Calculations on 3C-BP (10 µm thick, doping 7e15 cm⁻³) with PBEsol yield an energy above the binaries of 0.0 meV per atom.
Calculations on WC-type niobium nitride with PBEsol yield a density of states within about 0.4 eV of the Fermi level of 0.133 states/eV per atom, a Drude plasma energy (mean over directions) of 1.652 eV, a Drude plasma energy (in the basal plane) of 1.764 eV, a Drude plasma energy (along c) of 1.401 eV, a resistivity times mean free path, ρλ (mean over directions) of 57.10 10⁻¹⁶ Ω m² and a resistivity times mean free path, ρλ (in the basal plane) of 51.02 10⁻¹⁶ Ω m². Experiment gives NbN (Fm-3m) a plasma energy of 10.6 eV (film, ellipsometry) and a plasma energy of 9.15 eV (film, Drude-Lorentz fit to a published dielectric function).
Calculations on Ni3RhSb8 (1 1 0) (space group P2/m, monoclinic) with RPBE yield an adsorption energy of C by RPBE of 4.22 eV, an adsorption energy of CH3 by RPBE of 0.76 eV and an adsorption energy of C less that of CH3 by RPBE of 3.47 eV.
With PBE, we obtain for Au3BaCa2Pt (space group Imm2, orthorhombic) a magnetic moment of 0.00 μB per atom.
Calculations on Fr2NaInI6 (space group Fm-3m) with r²SCAN+rVV10 yield a density of 5.18 g/cm³ and an energy above competing phases of 19 meV/atom.
With r²SCAN, we obtain for calcium titanium silicate (CaTiSiO5) (space group C2/c, monoclinic) a shear modulus of 76 GPa and a Young's modulus of 191 GPa.
With PBE, we obtain for Co6W7 (space group R-3m, rhombohedral) a density of 15.77 g/cm³, an energy above competing phases of 5 meV/atom, a cohesive energy of 6.89 eV/atom and a states at Fermi level of 0.94 per eV per atom.
Calculations on Br4I2MnTc (space group C2, monoclinic) with r²SCAN+U yield a largest atomic moment of 4.53 μB, a magnetisation of 0.00 T and a lead of parallel spins over the best other order of -14 meV per magnetic atom.
Calculations on lutetium oxyfluoride (LuOF) (space group R-3m, rhombohedral) with HSE06@PBE yield a calculated smallest direct gap of 7.280 eV.
With HSE06, we obtain for Sr2HfSnN4 (space group P2/m) a formation energy of -0.78 eV per atom.
Calculations on CaHgNa2 (space group Pmmn, orthorhombic) with r²SCAN+rVV10 yield a width of the hyperbolic range of photon energy of 0.00 eV, a chroma C* of 4, a lightness L* of 89, a redness a* of -3, a yellowness b* of 3 and a least plasma energy over polarisations of 3.63 eV.
With HSE06, we obtain for BeFHO (space group P2_12_12_1, orthorhombic) a calculated band gap of 8.27 eV.
With r²SCAN, we obtain for fcc scandium dihydride a calculated band gap of 0.00 eV.
Calculations on alpha-molybdenum diboride (space group P6/mmm, hexagonal) (fixed NbB2 cell) with rev-vdW-DF2 yield an elastic constant C13 of 181.5 GPa, an elastic constant C33 of 318.1 GPa, an elastic constant C44 of 112.7 GPa, a Poisson's ratio (Hill average) of 0.274, a longitudinal speed of sound in a polycrystal of 7.688 km/s and a transverse speed of sound in a polycrystal of 4.290 km/s.
With PBEsol, we obtain for PbSe2Sn (space group R-3m, rhombohedral) a density of 7.341 g/cm³, a mean distance to the nearest neighbour of 2.997 Å, a lattice constant a of 4.260 Å, a lattice constant c of 20.89 Å and a mean distance from the Sn site to its 6 nearest neighbours of 2.981 Å.
With LDA, we obtain for GaN2Y (space group P-4m2, tetragonal) an electron effective mass of 0.22 electron masses.
With PBEsol, we obtain for InSr2 (space group I4/mmm, tetragonal) (wavelength: 555, thickness: 10) a yellowness b* of 8, a chroma C* of 11, a share of sunlight that a flat surface absorbs of 36 %, a transmittance of daylight through a film 10 nm thick of 53 %, a width of the hyperbolic range of photon energy of 0.00 eV and a contrast of the reflectance between polarisations at 555 nm of 20 points.
With PBEsol, we obtain for AcAl2Ir3 (space group P6/mmm, hexagonal) a logarithmic mean energy of the phonons that couple of 8.7 meV, a London penetration depth without defects of 48 nm, a coherence length without defects of 91 nm, a spread of the superconducting gap over the Fermi surface of 126 % and a product of λ and the phonons' mean square energy of 150 meV².
Calculations on Pb4SnSe5 (space group R-3m) with r²SCAN+rVV10 yield a shear modulus of 31 GPa and a Young's modulus of 78 GPa.
Calculations on K3Pd6B2 (space group R-3m) with r²SCAN yield a spin polarisation of the current, negative for the minority spin of 0.0 %, a lowest plasma frequency of any direction of 2.33 eV, a highest plasma frequency of any direction of 3.55 eV, a resistivity times mean free path of 31.9 10⁻¹⁶ Ω m², a resistivity times mean free path, along the best axis of 26.8 10⁻¹⁶ Ω m² and a resistivity times mean free path, along the worst axis of 51.7 10⁻¹⁶ Ω m².
With r²SCAN, we obtain for BeCa2CrN4 (space group I-4, tetragonal) a formation energy of -0.96 eV per atom.
With revPBE, we obtain for AuScZn2 (space group Fm-3m, cubic) a lowest optical phonon at the zone centre (negative if imaginary) of 114.5 cm⁻¹.
With PBEsol, Reuss's bound at 300 K, we obtain for copper(I) sulfide (Cu2S) (space group P4_32_12, tetragonal) a Reuss bulk modulus at 300 K by PBEsol of 103.7 GPa.
Calculations on Ni3Sn (space group Fm-3m, cubic) (double counting: fixed, kelvin: 600) with PBEsol+DMFT at 600 K with a fixed double counting yield a magnetic ions' share of the states at the poorer edge of the gap by DMFT, taken as 0 if there is no gap or a wide band sets it of 0.0 %.